DFT results

* tetragonal SnGeSi$_4$ (I$\bar{4}$m2), shear strain of +2.4% between the [110] and [001] directions: r2SCAN meta-GGA minimum optical phonon frequency ω$_{min}$ at the Γ point (imaginary modes negative) 86.01 cm⁻¹
* tetragonal AgAlSe$_2$ (P4$_2$/m): DFT (PBEsol) minimum optical phonon frequency ω$_{min}$ at the Γ point (imaginary modes negative) 28.30 cm⁻¹
* CdZnS2 (I-42d): DFT (PBEsol) minimum optical phonon frequency ω$_{min}$ at the Γ point (imaginary modes negative) 63.47 cm⁻¹, directionally averaged lattice thermal conductivity κ$_L$ at 300 K 11.42 W/(m·K), κ$_L$ (⊥ c, 300 K) 11.86 W/(m·K), average lattice thermal conductivity of the isotopically pure crystal at 300 K 11.98 W/(m·K)
* Ti2Rh2BiAs (P-4m2): HSEsol minimum optical phonon frequency ω$_{min}$ at the Γ point (imaginary modes negative) 100.7 cm⁻¹
* Ni2Ag3 (R-3m): EAM (force field) minimum optical phonon frequency ω$_{min}$ at the Γ point (imaginary modes negative) 50.53 cm⁻¹
* monoclinic Fe$_2$As$_2$O$_7$ (C2/m): DFT (PBEsol) minimum optical phonon frequency ω$_{min}$ at the Γ point (imaginary modes negative) -74.79 cm⁻¹
* Tl2BaSn2Te4 (C2/m), +3% uniaxial strain along [010]: DFT (PBEsol) minimum optical phonon frequency ω$_{min}$ at the Γ point (imaginary modes negative) 20.92 cm⁻¹
* orthorhombic CuSiO$_3$ (Pmma), (001)-plane biaxial strain: +1%, cell clamped out of plane: rVV10 (remark: not the ground state) minimum optical phonon frequency ω$_{min}$ at the Γ point (imaginary modes negative) 42.14 cm⁻¹
* triclinic Mo$_8$CrW (P$\bar{1}$): PET-OMat-S (machine-learned potential) minimum optical phonon frequency ω$_{min}$ at the Γ point (imaginary modes negative) 125.2 cm⁻¹
* hexagonal AlSb (P6$_3$/mmc), -2% (0001) biaxial strain: DFT (PBEsol) minimum optical phonon frequency ω$_{min}$ at the Γ point (imaginary modes negative) 94.71 cm⁻¹
* orthorhombic Ca$_2$RuIrGaSi (Pmm2): DFT (PBEsol) minimum optical phonon frequency ω$_{min}$ at the Γ point (imaginary modes negative) 127.0 cm⁻¹
* cubic In$_2$Pd$_6$B (Fm$\bar{3}$m): r2SCAN meta-GGA minimum optical phonon frequency ω$_{min}$ at the Γ point (imaginary modes negative) 53.29 cm⁻¹
* PtAl4Ga (P4/mmm): PET-OMat-S (machine-learned potential) minimum optical phonon frequency ω$_{min}$ at the Γ point (imaginary modes negative) 101.4 cm⁻¹
* α-PbO2-type GeO$_2$: r2SCAN meta-GGA minimum optical phonon frequency ω$_{min}$ at the Γ point (imaginary modes negative) 199.3 cm⁻¹, direction-averaged optical dielectric constant 4.106, polarization-averaged long-wavelength refractive index 2.026 [observed: GeO2 (P42/mnm): electronic permittivity = 4.1 (in the basal plane); GeO2 (quartz, P3121): refractive index = 1.735]
* tetragonal SrCuSeF (P4/nmm), +2% [110] uniaxial strain, lateral dimensions fixed: HSE06 hybrid DFT minimum optical phonon frequency ω$_{min}$ at the Γ point (imaginary modes negative) 55.89 cm⁻¹
* orthorhombic WCoPt (Imm2), -2% axial strain in the [010] direction: r2SCAN meta-GGA minimum optical phonon frequency ω$_{min}$ at the Γ point (imaginary modes negative) 122.5 cm⁻¹